formula	symmetry	experiment	theory	result
LiCa2C3H	P4/mbm	-	r2SCAN+rVV10	net magnetic moment 0.0 μB/atom
defect chalcopyrite Ga2CdSe4	-	volume 25.28 Å³/atom (diffraction)	r2SCAN+rVV10	volume 26 Å³/atom
Mg11Y2Li6	R-3m	-	DFT (r2SCAN)	volume 23 Å³/atom
Pd3NiK4O8	C2/m	-	r2SCAN+U	volume 13 Å³/atom